1. manganese tungsten nitride (MnWN2) [P63/mmc, no. 194]: r2SCAN meta-GGA mean atomic volume 10.1 Å³ per atom
2. lithium manganese fluoride (LiMnF4) [I41md, no. 109]: r2SCAN meta-GGA calculated energy gap 1.45 eV
3. Hf2Ir2GeTe [P-4m2]: DFT (PBE) D_calc 12.79 g cm⁻³, energy above the lowest-energy combination of other phases 50 meV atom⁻¹, cohesive energy 6.38 eV per atom, DOS at the Fermi level 0.00 per eV per atom
4. tin niobium sulfide (SnNbS2) [P63/mmc, no. 194]: r2SCAN meta-GGA magnetic moment 0.00 μB/atom
5. ilmenite-type MgGeO3 [R-3]: r2SCAN meta-GGA effective hole mass mh* along the direction of largest mass 4.85 mₑ, vertical energy spacing from the valence band edge to the next band below 0.12 eV, minimum CB to CB+1 separation ΔE_min around the CBM 2.90 eV, minimum VB1–VB2 splitting over states near the VBM 0.01 eV
6. samarium tin nitride (Sm3SnN) [Pm-3m, no. 221]: r2SCAN meta-GGA D_calc 8.15 g cm⁻³, energy above the lowest-energy combination of other phases -14 meV atom⁻¹, DOS at the Fermi level 0.54 per eV per atom
7. ruthenium osmium silicide (Ru3OsSi4) [Im-3m, no. 229]: DFT-LDA density of electronic states g(E) within roughly 0.4 eV on either side of the Fermi level 0.152 states/eV per atom, formation energy referenced to the Pm-3m phases of OsSi and RuSi 1.947 meV atom⁻¹
8. palladium niobium telluride (PdNb2Te6) [C2/m, no. 12]: r²SCAN+rVV10, for the best-conducting or the mean polarisation lowest plasmon energy (best-conducting or mean polarization) 18.07 eV
9. RhTa3 intermetallic [Pm-3m, no. 221]: DFT (PBEsol) mean atomic volume 16.7 Å³ per atom
10. rocksalt TaC [Fm-3m, no. 225]: DFT (PBEsol) bulk modulus K 346 GPa [observed: bulk modulus = 330 GPa (298 K, isothermal)]
11. Ge1 Hf1 Nb2 O8 [Cm, no. 8]: SevenNet-0 (machine-learned potential) lowest q = 0 optical phonon frequency ν_opt (minus sign if imaginary) -86.87 cm-1
12. europium vanadium oxide (Eu2VO4) [I4/mmm, no. 139]: DFT (PBE) mean atomic volume 13.0 Å³ per atom [observed: volume = 13.22 Å³/atom (diffraction)]
13. Sr2ScOsO6 [I4/m]: r2SCAN meta-GGA saturation magnetization 0.00 T, magnetic energy difference ΔE = E_other − EFM (lowest-energy other order) -87 meV per magnetic atom
14. CaPd2In intermetallic [Fm-3m, no. 225]: DFT (PBE) magnetic moment 0.00 μB/atom
15. Na2Mg(SO3)2·2H2O [P-1, no. 2]: r²SCAN+rVV10 exfoliation energy per unit area 32.7 meV Å⁻², ionisation energy of a free-standing layer 5.80 eV, net sheet magnetisation of a free-standing layer 0 μB per nm², calculated difference between the minimum direct gap and the fundamental band gap of the freestanding monolayer 0.03 eV, calculated band gap increase from bulk to freestanding monolayer -0.48 eV
16. MnNi intermetallic [Pnma, no. 62]: r2SCAN meta-GGA magnetic energy difference ΔE = E_other − EFM (lowest-energy other order) -174 meV per magnetic atom